Within PBEsol, NiFe2Mn (space group P4/mmm) ((001) plane strained biaxially by -1.6%) (remark: doubtful) is found to have a DOS near EF (about ±0.2 eV) of 1.073 states/eV per atom, an average band velocity magnitude at EF of 3.150 10⁵ m/s, an electron spin polarization in an energy window around EF of 4.81 %, a largest atomic spin magnetic moment of 1.746 μB, a strain energy per atom of 5.691 meV atom⁻¹ and a mean in-plane normal stress in the tension-positive convention of -5.838 GPa. K2Mn(CO3)2 (space group R-3m) was studied in r²SCAN+U shifted to the HSE06 gap, where its ordinary index no at 589 nm (E ⊥ c) equals 1.71 and its c-axis refractive index at 589 nm equals 1.54. a La2Pd2O5(110) (P4_2/m)/WSe2(0001) (P6_3/mmc) heterostructure, lattice match 2 was studied in r²SCAN+rVV10 with HSE06 band edges, where its valence band offset Ev(La2Pd2O5) − Ev(WSe2) equals -0.489 eV and its conduction band offset Ec(La2Pd2O5) − Ec(WSe2) equals 0.956 eV. MgHgCd2Se4 (space group I-42m) was studied in the study of doping limits (r²SCAN+rVV10, against HSE06's band edges), where its n-type doping limit below the conduction band minimum equals -0.27 eV and its Fermi-level limit for hole doping, measured upward from the top of the valence band equals 0.14 eV. Within r²SCAN+rVV10, the ScPt(110) (Pm-3m)/As2O5(101) (P2_12_12_1) interface is found to have a minimum atom–atom distance between film and substrate of 1.87 Å and an interface dipole of -1.89 eV. Ta2AgS4 (space group P3m1) was studied in r²SCAN+rVV10, where its ε′(633 nm) equals 8.0 and its absorptive part ε2 of the complex permittivity for 633 nm light equals 4.1. CrVO4-type VInO4 was studied in HSEsol, where its cell parameter a equals 5.681 Å, its b-axis length equals 8.475 Å and its unit-cell parameter c equals 6.597 Å. Experimentally, it has a = 5.733, b = 8.501, c = 6.559 Å (powder XRD, on the paper's own axes). Within r2SCAN, ordered LaAu2Ga0.5Al1.5 (space group P-4m2) is found to have an ε2^inter(3 eV) of 7.3 and an ε2^inter(5 eV) of 8.1. Within r2SCAN, ZrBaF6 (space group R-3m) is found to have a ΔE(VB1–VB2) of 0.37 eV. Sn3O4 (space group P2_1/c) ((100) plane strained biaxially by +1.2%) was studied in r²SCAN+rVV10, where its softest optical mode frequency at q = 0 (negative if unstable) equals 76.98 cm-1. ThCr2Si2-type Co2SrSi2 was studied in PBEsol, where its softest optical mode frequency at q = 0 (negative if unstable) equals 162.7 cm-1. Within HSE06 with spin–orbit coupling, electrons as charge carriers in PdLaKO3 (space group C2/m) is found to have a maximum S²σ/τ at 300 K of 18 ×10¹⁰ W/(m K² s), a maximum S²σ/τ at 600 K of 44 ×10¹⁰ W/(m K² s) and a maximum S²σ/τ at 900 K of 69 ×10¹⁰ W/(m K² s). Within r2SCAN, PdPt2Ge4 (space group C2/m) is found to have a principal EFG component Vzz at the Pd site of -4.38 ×10²¹ V/m², a Pd quadrupolar asymmetry parameter ηQ of 0.94, a magnitude of the Pd quadrupole coupling constant of 69.8 MHz and a position of the highest-frequency peak in the palladium NQR spectrum of 18.7 MHz. Cs2CdFeC6N6 (space group Fm-3m) was studied in r2SCAN, where its N quadrupolar asymmetry parameter ηQ equals 0.00, its magnitude of the N quadrupole coupling constant equals 2.74 MHz and its position of the highest-frequency peak in the nitrogen NQR spectrum equals 2.05 MHz. Within r2SCAN, a CdSiAs2(100) slab (space group P-4m2) (top layer half a layer of SiAs, then CdAs) is found to have a shift of the outer Si atoms toward the vacuum, relative to the slab midplane of -0.61 Å and a shift of the outer As atoms toward the vacuum, relative to the slab midplane of 0.40 Å. Nb2TaSi3Ge3 (space group C2) was studied in HSE06, where its formation enthalpy equals -0.46 eV atom⁻¹.